Simulation summary

According to PBEsol+DMFT, B19 TiAu martensite has a coefficient of the T-linear term in the electronic heat capacity of 15.474 mJ/(mol K²).

According to DFT-r2SCAN, Sc5Co2IrIn2 [P4/mbm] has an E_hull of 136 meV/atom, an energy of cohesion of 4.62 eV per atom, a total density of states (TDOS) at EF of 0.53 per eV per atom, a Sommerfeld parameter γ from the bare DOS at EF of 12.6 mJ/(mol K²), a mass density of 6.74 g cm⁻³ and a spin-orbit-corrected formation energy per atom of -0.465 eV per atom.

According to r²SCAN+rVV10, Y3Se4 [C2/m] has an E_hull of 0.0 meV/atom, an energy of cohesion of 5.59 eV per atom, a total density of states (TDOS) at EF of 0.27 per eV per atom, a Sommerfeld parameter γ from the bare DOS at EF of 4.48 mJ/(mol K²) and a mass density of 5.14 g cm⁻³.

According to harmonic phonons (r²SCAN+U, with PBEsol+U's Born charges), NiO [Fm-3m] (element: O) has a high-to-low edge ratio of the lowest vibrational band gap in r2SCAN with a Hubbard U correction (1 if no gap exists) of 1.03, a vibrational zero-point energy at the r2SCAN+U level of 60.5 meV/atom, a r2SCAN+U vibrational entropy S_vib at 298 K of 37.0 J/(mol K), a CV at 298 K (harmonic, r²SCAN+U) of 40.2 J/(mol K), a centroid of the O partial vibrational DOS (r2SCAN+U) of 418 1/cm and a mean force constant of the oxygen sublattice at the r²SCAN+U level of 173 N/m. Experimentally, it has a standard entropy of 38 J/(mol K) (cubic, 298 K) and a heat capacity of 44.5 J/(mol K) (300 K).

At the DFT-r2SCAN level, MnNiP [P-62m] shows a heat capacity at constant volume (50 K) of 10.8 J/(mol K), a heat capacity at constant volume (100 K) of 35.4 J/(mol K), a heat capacity at constant volume (200 K) of 59.1 J/(mol K), a heat capacity at constant volume (298 K) of 66.9 J/(mol K), a heat capacity at constant volume (600 K) of 72.6 J/(mol K) and a heat capacity at constant volume (1000 K) of 74.1 J/(mol K).

At the DFT-r2SCAN level, hexagonal close-packed palladium (Pd) shows an E_hull of 33 meV/atom, an energy of cohesion of 4.07 eV per atom, a total density of states (TDOS) at EF of 1.37 per eV per atom, a Sommerfeld parameter γ from the bare DOS at EF of 3.23 mJ/(mol K²) and a mass density of 11.75 g cm⁻³. As measured, Pd (Fm-3m) has a cohesive energy of 3.936 eV per atom (sublimation energy) and a Sommerfeld coefficient of 9.57 mJ/(mol K²). As measured, Pd (cubic, Fm-3m) has a density of 12 g/cm³ (293 K).

According to DFT-r2SCAN, ScNi3As2 [C2/m] has an E_hull of 6 meV/atom, an energy of cohesion of 4.64 eV per atom, a total density of states (TDOS) at EF of 0.52 per eV per atom, a Sommerfeld parameter γ from the bare DOS at EF of 7.32 mJ/(mol K²) and a mass density of 7.40 g cm⁻³.

At the PBEsol+DMFT level, W3VS3Se5 [P3m1] shows a coefficient of the T-linear term in the electronic heat capacity of 14.05 mJ/(mol K²).

At the DFT-r2SCAN level, Cr2FePt9 [P4/mmm] shows an E_hull of 0.0 meV/atom, an energy of cohesion of 5.55 eV per atom, a total density of states (TDOS) at EF of 1.03 per eV per atom, a Sommerfeld parameter γ from the bare DOS at EF of 29.0 mJ/(mol K²), a mass density of 17.95 g cm⁻³ and a spin-orbit-corrected formation energy per atom of -0.308 eV per atom.

According to DFT-r2SCAN, iridium(III) sulfide (Ir2S3) [R-3c] has a heat capacity at constant volume (50 K) of 17.5 J/(mol K), a heat capacity at constant volume (100 K) of 47.0 J/(mol K), a heat capacity at constant volume (200 K) of 88.5 J/(mol K), a heat capacity at constant volume (298 K) of 105.5 J/(mol K), a heat capacity at constant volume (600 K) of 119.5 J/(mol K) and a heat capacity at constant volume (1000 K) of 123.0 J/(mol K). Measurements on Ir2S3 (Pbcn) find a heat capacity of 26.122 cal/(mol K) (298 K).

According to DFT-r2SCAN, LaPd2Al10 [Fmmm] has an E_hull of 60 meV/atom, an energy of cohesion of 4.13 eV per atom, a total density of states (TDOS) at EF of 0.36 per eV per atom, a Sommerfeld parameter γ from the bare DOS at EF of 11.0 mJ/(mol K²) and a mass density of 4.63 g cm⁻³.

At the r²SCAN+rVV10 level, TaNi2Se2S [P21/m] shows an E_hull of 42 meV/atom, an energy of cohesion of 5.10 eV per atom, a total density of states (TDOS) at EF of 0.61 per eV per atom, a Sommerfeld parameter γ from the bare DOS at EF of 8.64 mJ/(mol K²), a mass density of 7.28 g cm⁻³ and a spin-orbit-corrected formation energy per atom of -0.653 eV per atom.

At the DFT-r2SCAN level, glassy Ni65Ti35 (remark: a learned potential made the glass; some cells are partly ordered) shows a phonon contribution to the entropy at 300 K of 3.66 k_B per atom and a ZPE of 35.5 meV/atom.

At the DFT-r2SCAN level, Gd3RuO7 [Cmc21] shows a phonon entropy Sph(50 K) of 22 J/(mol K), a phonon entropy Sph(100 K) of 70 J/(mol K), a phonon entropy Sph(200 K) of 167 J/(mol K), a phonon entropy Sph(298 K) of 248 J/(mol K), a phonon entropy Sph(600 K) of 417 J/(mol K) and a phonon entropy Sph(1000 K) of 551 J/(mol K).

At the PBEsol+DMFT level, PtV2S6 [C2/m] (at 6 gigapascals) shows a coefficient of the T-linear term in the electronic heat capacity of 4.563 mJ/(mol K²).

According to DFT-r2SCAN, Ba2Cr2OSe2F2 [I4/mmm] has an E_hull of 52 meV/atom, an energy of cohesion of 4.78 eV per atom, a total density of states (TDOS) at EF of 0.08 per eV per atom, a Sommerfeld parameter γ from the bare DOS at EF of 1.71 mJ/(mol K²) and a mass density of 5.63 g cm⁻³.

According to r²SCAN+U, In2CrF6 [P-1] has a heat capacity at constant volume (50 K) of 46.8 J/(mol K), a heat capacity at constant volume (100 K) of 107.1 J/(mol K), a heat capacity at constant volume (200 K) of 172.8 J/(mol K), a heat capacity at constant volume (298 K) of 197.1 J/(mol K), a heat capacity at constant volume (600 K) of 216.9 J/(mol K) and a heat capacity at constant volume (1000 K) of 221.4 J/(mol K).

At the r²SCAN+rVV10 level, SrCaMgBi2 [Cmc21] shows a phonon entropy Sph(50 K) of 39.5 J/(mol K), a phonon entropy Sph(100 K) of 94.0 J/(mol K), a phonon entropy Sph(200 K) of 168.0 J/(mol K), a phonon entropy Sph(298 K) of 215.0 J/(mol K), a phonon entropy Sph(600 K) of 300.5 J/(mol K) and a phonon entropy Sph(1000 K) of 364.0 J/(mol K).

At the PBEsol+DMFT level, ZrVSi [P-62m] (at the lattice parameters of ZrTiSi) shows a coefficient of the T-linear term in the electronic heat capacity of 27.267 mJ/(mol K²).

At the PBEsol+DMFT level, the ScHfCo2 (110) surface [P4/mmm] (film 4.4 angstroms in thickness) shows a coefficient of the T-linear term in the electronic heat capacity of 13.572 mJ/(mol K²).

According to DFT-r2SCAN, FeRh2Zn [P4/mmm] has an E_hull of 43 meV/atom, an energy of cohesion of 4.61 eV per atom, a total density of states (TDOS) at EF of 0.35 per eV per atom, a Sommerfeld parameter γ from the bare DOS at EF of 3.32 mJ/(mol K²) and a mass density of 10.25 g cm⁻³.

At the DFT-r2SCAN level, LiSc2SnO [P4/mmm] shows an E_hull of 9 meV/atom, an energy of cohesion of 4.84 eV per atom, a total density of states (TDOS) at EF of 0.36 per eV per atom, a Sommerfeld parameter γ from the bare DOS at EF of 4.20 mJ/(mol K²), a mass density of 4.74 g cm⁻³ and a spin-orbit-corrected formation energy per atom of -1.694 eV per atom.

At the DFT-r2SCAN level, DyAu2In [Fm-3m] (remark: 4f levels left out) shows an E_hull of 0.0 meV/atom, a total density of states (TDOS) at EF of 0.38 per eV per atom, a Sommerfeld parameter γ from the bare DOS at EF of 3.56 mJ/(mol K²), a mass density of 13.38 g cm⁻³ and a spin-orbit-corrected formation energy per atom of -0.792 eV per atom.

At the PET-MAD, harmonic, on a structure that the potential relaxed and DFT didn't level, Ir2MoO7 [P21/c] shows a MLIP ratio of the top to the bottom of the first phonon gap (1 if gapless) of 1.02, a ZPE (MLIP) of 75.0 meV/atom and a MLIP vibrational entropy S_vib at 298 K of 173 J/(mol K).

According to DFT-r2SCAN, Ag8In2Ga3 [P2/m] has an E_hull of 68 meV/atom, an energy of cohesion of 2.76 eV per atom, a total density of states (TDOS) at EF of 0.29 per eV per atom, a Sommerfeld parameter γ from the bare DOS at EF of 8.8 mJ/(mol K²) and a mass density of 9.02 g cm⁻³.

According to DFT-r2SCAN, Mn3P4 [C2/m] has an E_hull of 68 meV/atom, an energy of cohesion of 3.76 eV per atom, a total density of states (TDOS) at EF of 0.31 per eV per atom, a Sommerfeld parameter γ from the bare DOS at EF of 5.11 mJ/(mol K²) and a mass density of 5.03 g cm⁻³.

At the DFT-r2SCAN level, Mn21Ga2C6 [C2] shows an E_hull of 113 meV/atom, an energy of cohesion of 4.10 eV per atom, a total density of states (TDOS) at EF of 0.51 per eV per atom, a Sommerfeld parameter γ from the bare DOS at EF of 35.1 mJ/(mol K²) and a mass density of 7.06 g cm⁻³.

According to r²SCAN+rVV10, Ba4BiSbO [I4mm] has a phonon entropy Sph(50 K) of 71.4 J/(mol K), a phonon entropy Sph(100 K) of 158.2 J/(mol K), a phonon entropy Sph(200 K) of 265.3 J/(mol K), a phonon entropy Sph(298 K) of 332.5 J/(mol K), a phonon entropy Sph(600 K) of 452.9 J/(mol K) and a phonon entropy Sph(1000 K) of 541.1 J/(mol K).

At the PBEsol+DMFT level, Hf2V2SiGe [I4mm] shows a coefficient of the T-linear term in the electronic heat capacity of 8.802 mJ/(mol K²).

According to PBEsol+DMFT, MoWVSnS8 [Cm] has a coefficient of the T-linear term in the electronic heat capacity of 30.98 mJ/(mol K²).

According to DFT-r2SCAN, Sc6Ge2AsTe3 [C2/m] has an E_hull of 12 meV/atom, an energy of cohesion of 4.77 eV per atom, a total density of states (TDOS) at EF of 0.24 per eV per atom, a Sommerfeld parameter γ from the bare DOS at EF of 6.7 mJ/(mol K²), a mass density of 5.20 g cm⁻³ and a spin-orbit-corrected formation energy per atom of -1.302 eV per atom.

According to PBEsol+DMFT, HfTiMoCo [P4mm] has a coefficient of the T-linear term in the electronic heat capacity of 12.672 mJ/(mol K²).